At the r2SCAN meta-GGA level, Li5Pt3B in P-62m shows a volume of 12.5 Å³/atom. According to DFT (PBEsol), InGa3Al2N6 in Cm (+2% [100] uniaxial strain) has a volume of 11.8 Å³/atom. According to DFT-LDA, Cs2HgO2 in I4/mmm has a volume of 26.3 Å³/atom. When it is measured, the volume is 27.46 Å³/atom (diffraction). According to r2SCAN meta-GGA, YGaN2 in P-4m2 (-2% biaxial strain in the (001) plane) has a volume of 14.5 Å³/atom. At the DFT-LDA level, L12 ZrIr3 shows a volume of 14.8 Å³/atom. Measurements on it find a volume of 15.29 Å³/atom (diffraction). At the DFT (PBEsol) level, Sn3Se2Te in P-3m1 shows a volume of 27.8 Å³/atom. At the DFT (PBE) level, zinc-blende aluminum phosphide ((001)-plane biaxial strain: -1.5%) shows a volume of 20.6 Å³/atom. According to r2SCAN+D4, SbONCl8 in C2 has a volume of 26.6 Å³/atom. In the lab, SbONCl8 (P21/c) shows a volume of 27.21 Å³/atom (diffraction). At the r2SCAN meta-GGA level, scandium dodecaboride in Fm-3m shows a volume of 7.8 Å³/atom. When it is measured, the volume is 7.80 Å³/atom (diffraction). According to r2SCAN meta-GGA, ScAu4 in I4/m has a volume of 17.7 Å³/atom. At the r2SCAN meta-GGA level, Sr2TiReO6 in P4/nbm shows a volume of 12.2 Å³/atom. According to DFT (PBEsol), Pb3NBi in Pm-3m has a volume of 25.4 Å³/atom. At the r2SCAN+rVV10 level, C4Cl4 in P-1 shows a volume of 20.0 Å³/atom. At the DFT (PBEsol) level, CuAl3 in I4/mmm shows a volume of 14.8 Å³/atom. According to r2SCAN+rVV10, Na3GdBr6 in P21/c has a volume of 28.9 Å³/atom. According to HSEsol, Cu2MgS2 in P-3m1 has a volume of 15.2 Å³/atom.